Simulation summary

Formula	Symmetry	System	Theory	Remark	Result	measured
Ge2 N3 Na1	Cmc2_1	temperature: 600 K	r²SCAN	-	lattice thermal conductivity 13 W/(m K); isotopically pure lattice thermal conductivity 13 W/(m K); lattice thermal conductivity in 100 nm grains 7.7 W/(m K); lattice thermal diffusivity 4.3 mm²/s; isochoric heat capacity 3.06 MJ/(m³ K); heat capacity weighted anharmonic linewidth percent of frequency 1.7	-
C1 Mn1 O3	P2/c	temperature: 300 K	r2SCAN+U	-	lattice thermal conductivity (a) 4.3 W/(m K); lattice thermal conductivity (b) 3.9 W/(m K); lattice thermal conductivity (c) 4.0 W/(m K)	C1 Mn1 O3 (R-3c): thermal conductivity = 3.85 W/(m K) (polycrystal, 97% dense, 304 K, measured on a machined disk)
Mg4 S1 Se2 Te1	P-4m2	temperature: 300 K	r2SCAN+rVV10	-	lattice thermal conductivity 9.7 W/(m K); isotopically pure lattice thermal conductivity 10 W/(m K); lattice thermal conductivity in 100 nm grains 5.3 W/(m K); lattice thermal diffusivity 6.8 mm²/s; isochoric heat capacity 1.42 MJ/(m³ K); heat capacity weighted anharmonic linewidth percent of frequency 0.82	-
Co1 Mn1 O6 W1	P-31c	temperature: 300 K	r2SCAN+U	-	lattice thermal conductivity 7.4 W/(m K); isotopically pure lattice thermal conductivity 7.4 W/(m K); lattice thermal conductivity in 100 nm grains 4.3 W/(m K); lattice thermal diffusivity 2.6 mm²/s; isochoric heat capacity 2.87 MJ/(m³ K); heat capacity weighted anharmonic linewidth percent of frequency 1.7	-
P6 Sn2 Sr5	Pbam	temperature: 600 K	r2SCAN+rVV10	-	lattice thermal conductivity (a) 1.2 W/(m K); lattice thermal conductivity (b) 1.2 W/(m K); lattice thermal conductivity (c) 2.3 W/(m K)	-
L12 Fe3Ga	Pm-3m	temperature: 600 K	r²SCAN	metallic, and in good metals electrons carry most of the heat; by PBEsol, their part is 33 W/(m K) at 300 K; the lattice part leaves out scattering by electrons, so may be too high	lattice thermal conductivity 9.5 W/(m K); isotopically pure lattice thermal conductivity 9.6 W/(m K); lattice thermal conductivity in 100 nm grains 8.7 W/(m K); lattice thermal diffusivity 2.8 mm²/s; isochoric heat capacity 3.36 MJ/(m³ K); heat capacity weighted anharmonic linewidth percent of frequency 1.9	-
As1 Ni1 O6 Sb1	P-31c	temperature: 600 K	r2SCAN+U	-	lattice thermal conductivity (a) 6.7 W/(m K); lattice thermal conductivity (b) 6.7 W/(m K); lattice thermal conductivity (c) 4.5 W/(m K)	-
Fe1 O8 W2 Y1	P-1	temperature: 600 K	r2SCAN+U	-	lattice thermal conductivity (a) 2.1 W/(m K); lattice thermal conductivity (b) 1.4 W/(m K); lattice thermal conductivity (c) 1.6 W/(m K)	-
F6 K2 Pd1	P-3m1	temperature: 300 K	r²SCAN	-	lattice thermal conductivity (a) 1.1 W/(m K); lattice thermal conductivity (b) 1.1 W/(m K); lattice thermal conductivity (c) 1.0 W/(m K)	-
Ge1 Mg2 N4 Sn1	Pmn2_1	temperature: 600 K	r²SCAN	-	lattice thermal conductivity 23 W/(m K); isotopically pure lattice thermal conductivity 24 W/(m K); lattice thermal conductivity in 100 nm grains 10 W/(m K); lattice thermal diffusivity 7.7 mm²/s; isochoric heat capacity 2.95 MJ/(m³ K); heat capacity weighted anharmonic linewidth percent of frequency 0.96	-
O6 W1 Y2	P4_2/mnm	temperature: 300 K	r²SCAN	-	lattice thermal conductivity (a) 7.9 W/(m K); lattice thermal conductivity (b) 7.9 W/(m K); lattice thermal conductivity (c) 5.9 W/(m K)	-
Er1 Se2 Tl1	R-3m	temperature: 600 K	r2SCAN+rVV10	-	lattice thermal conductivity (a) 0.81 W/(m K); lattice thermal conductivity (b) 0.81 W/(m K); lattice thermal conductivity (c) 0.61 W/(m K)	-
NaCr3O8	C2/m	at 300 K	r2SCAN+U	-	lattice thermal conductivity 2.5 W/(m K); isotopically pure lattice thermal conductivity 2.5 W/(m K); lattice thermal conductivity in 100 nm grains 2.2 W/(m K); lattice thermal diffusivity 1.1 mm²/s; isochoric heat capacity 2.27 MJ/(m³ K); heat capacity weighted anharmonic linewidth percent of frequency 3.5	-
Bi1 Cu1 S4 Sn1	Imma	temperature: 300 K	r²SCAN	-	lattice thermal conductivity 1.6 W/(m K); isotopically pure lattice thermal conductivity 1.6 W/(m K); lattice thermal conductivity in 100 nm grains 1.1 W/(m K); lattice thermal diffusivity 0.94 mm²/s; isochoric heat capacity 1.71 MJ/(m³ K); heat capacity weighted anharmonic linewidth percent of frequency 6.7	-
PbCrO(BO3)	Pnma	at 300 K	r2SCAN+U	-	lattice thermal conductivity (a) 4.6 W/(m K); lattice thermal conductivity (b) 9.7 W/(m K); lattice thermal conductivity (c) 6.7 W/(m K)	-
VO(OH)2	C2/c	at 300 K	r2SCAN+U+rVV10	-	lattice thermal conductivity (a) 16 W/(m K); lattice thermal conductivity (b) 19 W/(m K); lattice thermal conductivity (c) 29 W/(m K)	-
O4 Ti2 V1	Fdd2	temperature: 600 K	r2SCAN+U	-	lattice thermal conductivity (a) 4.8 W/(m K); lattice thermal conductivity (b) 4.1 W/(m K); lattice thermal conductivity (c) 6.2 W/(m K)	-
Cu1 Mg1 O4 Rh1	Imma	temperature: 600 K	r²SCAN	-	lattice thermal conductivity 9.3 W/(m K); isotopically pure lattice thermal conductivity 9.3 W/(m K); lattice thermal conductivity in 100 nm grains 5.7 W/(m K); lattice thermal diffusivity 2.6 mm²/s; isochoric heat capacity 3.59 MJ/(m³ K); heat capacity weighted anharmonic linewidth percent of frequency 2.8	-
Cl2 O1 Ru1	Immm	temperature: 600 K	r2SCAN+rVV10	These force constants put the top of the spectrum at 860 cm⁻¹, where frozen waves give 912, so the fit is doubtful	lattice thermal conductivity (a) 25 W/(m K); lattice thermal conductivity (b) 36 W/(m K); lattice thermal conductivity (c) 1.2 W/(m K)	-
Al2 Au1 Cu1 Te4	I-4	temperature: 300 K	r2SCAN+rVV10	-	lattice thermal conductivity (a) 1.5 W/(m K); lattice thermal conductivity (b) 1.5 W/(m K); lattice thermal conductivity (c) 1.1 W/(m K)	-
Mn1 Mo2 O8	P-1	temperature: 300 K	r2SCAN+U+rVV10	-	lattice thermal conductivity (a) 8.8 W/(m K); lattice thermal conductivity (b) 15 W/(m K); lattice thermal conductivity (c) 4.7 W/(m K)	-
Bi2 Gd1 I1 O4	P4/mmm	temperature: 300 K	r²SCAN	-	lattice thermal conductivity 5.9 W/(m K); isotopically pure lattice thermal conductivity 5.9 W/(m K); lattice thermal conductivity in 100 nm grains 4.3 W/(m K); lattice thermal diffusivity 3.1 mm²/s; isochoric heat capacity 1.92 MJ/(m³ K); heat capacity weighted anharmonic linewidth percent of frequency 3.0	-
Fe1 In2 S4	I-42m	temperature: 300 K	r2SCAN+rVV10	-	lattice thermal conductivity (a) 8.1 W/(m K); lattice thermal conductivity (b) 8.1 W/(m K); lattice thermal conductivity (c) 7.5 W/(m K)	Fe1 In2 S4 (Fd-3m): thermal conductivity = 3.6 W/(m K) (polycrystal, 98% dense, 300 K, PPMS thermal transport option and laser flash)
Mg2 O4 Si1	Fd-3m	temperature: 300 K	r²SCAN	-	lattice thermal conductivity 33 W/(m K); isotopically pure lattice thermal conductivity 34 W/(m K); lattice thermal conductivity in 100 nm grains 19 W/(m K); lattice thermal diffusivity 11 mm²/s; isochoric heat capacity 2.91 MJ/(m³ K); heat capacity weighted anharmonic linewidth percent of frequency 0.79	Mg2 O4 Si1 (forsterite, Pnma): thermal conductivity = 3 W/(m K) (ceramic, approximate typical value)